First-principles data

We ran PBE on Ho₂S₃ in Pnma and found that its ρ_calc is 6.63 g/cm^3 and its energy relative to competing phases is 22 meV atom⁻¹. As measured, Ho2S3 (monoclinic, P21/m) has a density of 5.92 g/cm³.

We ran PBEsol on CuInTe2 in I-42d and found that its elastic stiffness constant C44 is 28.51 GPa, its polycrystalline Poisson's ratio ν (Hill average) is 0.320, its aggregate compressional wave velocity V_P is 3.596 km s⁻¹, its aggregate shear-wave velocity V_S is 1.851 km s⁻¹ and its elastic-constant Debye temperature T_D is 199.4 K. Experimentally, it has a Poisson's ratio of 0.313, a longitudinal speed of sound of 3.52 km/s (at room temperature, by ultrasonic pulse-echo, on a polycrystal), a transverse speed of sound of 1.853 km/s (polycrystal, 295 K, ultrasonic pulse-echo) and a Debye temperature of 195 K (chalcopyrite, calorimetric, 0 K value, low-temperature specific heat).

We ran r2SCAN on Fe3CoSi4 in R3 and found that its average volume per atom is 10.8 Å³ per atom.

When L12 ScIn₃ is calculated with PET-OMAD-S (machine-learned potential), the average volume per atom is 22.0 Å³ per atom. Experiment gives it a volume of 22.18 Å³/atom (diffraction).

When Ba₂TmBiO₆ in C2/m is calculated with PBE, the ΔE_f is -2.44 eV per atom.

We ran PBEsol on YCu₂Si₂ in I4/mmm and found that its ρ_el-ph (T = 300 K, lowest-resistivity direction) is 8.67 μΩ cm, its ratio of the resistivity along the least conductive direction to that along the most conductive is 1.10, its phonon-limited electrical resistivity at 77 K from the Ziman formula is 1.17 μΩ cm, its temperature coefficient of the phonon-limited resistivity at 300 K is 0.388 % per K, its τ_Drude(300 K) is 20.2 fs and its PBEsol plasma energy is 5.13 eV.

We ran r2SCAN on Hf₂TcOs in Fm3̄m and found that its total magnetic moment per atom is 0.00 Bohr magnetons per atom.

When ordered LiI₀.₅Cl₀.₅ in P3m1 is calculated with r2SCAN+rVV10, the ρ_calc is 2.83 g/cm^3, the energy relative to competing phases is 48 meV atom⁻¹ and the cohesive energy is 3.20 eV per atom.

When tetragonal CsAgCl₂ is calculated with PBEsol, at 300 K with vibrations, the PBEsol volume at 300 K including vibrational effects is 31.28 Å³ per atom. As measured, CsAgCl2 (Cmcm) has a volume of 29.84 Å³/atom (diffraction).

When the (110) surface of Fe5Co2 in C2/m (11.5 Å film) is calculated with PBEsol, the maximum local spin moment is 2.740 μB.

We ran r2SCAN on Cs₂TlAlH₆ in Fm3̄m and found that its optical dielectric constant calculated with r2SCAN is 5.27.

When ZrV2H3 in P4/nmm is calculated with r2SCAN, the ρ_calc is 5.73 g/cm^3, the energy relative to competing phases is 50 meV atom⁻¹, the cohesive energy is 4.03 eV per atom and the total density of states (TDOS) at E_F is 0.38 per eV per atom.

When Na(NH₃)NH₂ in Cc is calculated with r2SCAN, the ΔE_f is -0.36 eV per atom.

When MoRuGa₆ in Cmmm is calculated with r2SCAN, the average volume per atom is 18.5 Å³ per atom.

When BN in F-43m (+3% uniaxial strain along [110]) is calculated with PBEsol, the lowest zone-centre optic mode frequency (negative when imaginary) is 968.1 1/cm, the Tr(κ_L)/3 at 300 K is 725.0 W m⁻¹ K⁻¹ and the directionally averaged lattice thermal conductivity at 300 K without isotope scattering is 1513 W m⁻¹ K⁻¹. In the lab, unstrained BN (zinc blende, F-43m) shows a thermal conductivity of 7.4 W/(cm K) (300 K, highest experimentally achieved).

We ran PBEsol on anatase (TiO₂) and found that its elastic stiffness constant C33 is 192.1 GPa, its elastic stiffness constant C44 is 45.28 GPa, its polycrystalline Poisson's ratio ν (Hill average) is 0.364, its aggregate compressional wave velocity V_P is 8.274 km s⁻¹, its aggregate shear-wave velocity V_S is 3.830 km s⁻¹ and its elastic-constant Debye temperature T_D is 571.5 K. In experiments on TiO2 (phase not stated), the Poisson's ratio is 0.28 (polycrystal, 298 K). In experiments on TiO2 (rutile, P42/mnm), the longitudinal speed of sound is 9.253 km/s (single crystal, 298 K, Hill average from single-crystal constants, ultrasonic pulse), the transverse speed of sound is 5.4 km/s (single crystal) and the Debye temperature is 726 K.

We ran r2SCAN+rVV10 on Th₃Bi₂ in I4/mmm and found that its average volume per atom is 32.4 Å³ per atom.

We ran r2SCAN+rVV10 on AgTi2Si2N5 in P-3m1 and found that its calculated bandgap is 0.00 eV.

When alpha-LiGaO₂ is calculated with HSE06@PBE, the calculated bandgap is 5.75 eV. In the lab, LiGaO2 (Pna21) shows a band gap of 5.6 eV (powder, optical band gap).

When Hf₂Ti₂NbN₅ in R3m is calculated with PET-OMat-S (machine-learned potential), the lowest zone-centre optic mode frequency (negative when imaginary) is 93.12 1/cm.

When AgAu₃O₆ in P1 is calculated with r2SCAN, the total magnetic moment per atom is 0.00 Bohr magnetons per atom.

When simple cubic Sb is calculated with PBE, the total magnetic moment per atom is 0.00 Bohr magnetons per atom.

We ran PBEsol on Si: silicon with 1 C and 2 In added, and 2 Si removed, structure e3ed51 and found that its energy referenced to the starting point is -0.90 eV.

When a neutral zinc antisite on the selenium site in 2H-ZnSe (supercell size: 36 atoms) is calculated with PBE, the calculated widest DOS gap near the Fermi level E_F is 1.260 eV and the calculated E_gap (HOMO-LUMO) is 0.000 eV. Experiment gives undoped ZnSe (wurtzite, P63mc) a band gap of 2.83 eV.